Calculated properties

We ran r²SCAN on CdP₂ [Pna2₁] and found that its average volume per atom is 23.4 Å³ per atom. As measured, it has a volume of 23.07 Å³/atom (diffraction).
We ran r²SCAN on ordered NaAu₄In₀.₅Al₃.₅ [P1] and found that its average volume per atom is 21.1 Å³ per atom.
We ran DFT-LDA on antifluorite Mg2Ge [Fm-3m] and found that its average volume per atom is 20.7 Å³ per atom.
We ran r²SCAN on BaAuGa [P2₁3] and found that its average volume per atom is 28.2 Å³ per atom.
When YIrPb [P6̄2m] is calculated with r²SCAN, the average volume per atom is 22.0 Å³ per atom.
When Be(N3)Cl [P21/m] is calculated with r²SCAN+rVV10, the average volume per atom is 14.3 Å³ per atom.
When Mo [Im3̄m] is calculated with revPBE, the average volume per atom is 16.0 Å³ per atom. In experiments on it, the volume is 15.59 Å³/atom (diffraction).
We ran r²SCAN on In₆CrO₁₂ [R3̄] and found that its average volume per atom is 11.9 Å³ per atom.
We ran r²SCAN on InGaAl6As8 [Imm2] and found that its average volume per atom is 23.5 Å³ per atom.
When MnTcI6 [P-31m] is calculated with r²SCAN+U+rVV10, the average volume per atom is 36.4 Å³ per atom.
We ran r²SCAN+rVV10 on PtSi₂P₂ [Cc] and found that its average volume per atom is 17.0 Å³ per atom.
We ran r²SCAN+rVV10 on La2O2Te [P-3m1] and found that its average volume per atom is 22.4 Å³ per atom. Measurements on La2O2Te (I4/mmm) find a volume of 22.26 Å³/atom (diffraction).
When La₂NiI [P6₃/mmc] is calculated with r²SCAN+rVV10, the average volume per atom is 30.8 Å³ per atom.
We ran r²SCAN+rVV10 on HgTlSb [P6₃/mmc] and found that its average volume per atom is 27.1 Å³ per atom.
When fcc Ir [Fm3̄m] (ε_[001] = +2.4%, uniaxial) is calculated with r²SCAN, the average volume per atom is 14.4 Å³ per atom. Measurements on unstrained Ir (Fm-3m) find a volume of 14.15 Å³/atom (diffraction).
We ran GGA-PBEsol on Ta₃O₇F [Cmm2] and found that its average volume per atom is 12.0 Å³ per atom.
When CrPSe3 [C2/m] is calculated with r²SCAN, the average volume per atom is 24.0 Å³ per atom.
When ZrCl₂ [Fm3̄m] is calculated with PET-OMat-S (machine-learned potential), the average volume per atom is 22.1 Å³ per atom. Experiment gives ZrCl2 (R3m) a volume of 21.33 Å³/atom (diffraction).
We ran r²SCAN+rVV10 on K3YCl6 [Fm-3m] and found that its average volume per atom is 33.2 Å³ per atom.
When α-Hf (at p = 4.5 GPa) is calculated with GGA-PBE, the average volume per atom is 21.8 Å³ per atom. In the lab, Hf (P63/mmc) at ambient pressure shows a volume of 22.38 Å³/atom (diffraction).
We ran r²SCAN on NiAs-type LaI and found that its average volume per atom is 33.5 Å³ per atom. Experimentally, LaI (P63/mmc) has a volume of 32.46 Å³/atom (diffraction).
When Sr₂ZnN₂ [I4/mmm] is calculated with GGA-PBEsol, the average volume per atom is 18.5 Å³ per atom. When it is measured, the volume is 19.24 Å³/atom (diffraction).
When double perovskite Bi₂FeCrO₆ is calculated with r²SCAN+rVV10, the average volume per atom is 12.0 Å³ per atom.
We ran SevenNet-0 (machine-learned potential) on B2 NiAl [Pm3̄m] and found that its average volume per atom is 12.0 Å³ per atom. Experiment gives it a volume of 11.96 Å³/atom (diffraction).
We ran GFN1-xTB (tight binding) on wurtzite SiC (at p = 6 GPa) and found that its average volume per atom is 11.0 Å³ per atom. Measurements on SiC (P63mc) at ambient pressure find a volume of 10.34 Å³/atom (diffraction).
When Al4PN3 [R3m] is calculated with r²SCAN, the average volume per atom is 12.4 Å³ per atom.
When HfSi [Cmcm] is calculated with r²SCAN, the average volume per atom is 16.9 Å³ per atom. Experiment gives HfSi (Pnma) a volume of 16.97 Å³/atom (diffraction).
When Pb₃(AsO₄)Br₃ [R3m] is calculated with HSE06+D3, the average volume per atom is 25.5 Å³ per atom.
We ran optB86b-vdW on PdSe₆Br₂ [P1̄] and found that its average volume per atom is 26.2 Å³ per atom.
When Re₂Al [I4/mmm] is calculated with GGA-PBE, the average volume per atom is 14.5 Å³ per atom.
We ran GGA-PBE on TaIrRh2 [P4/mmm] and found that its average volume per atom is 14.9 Å³ per atom.
When SrCoN [Cmcm] is calculated with r²SCAN, the average volume per atom is 18.8 Å³ per atom.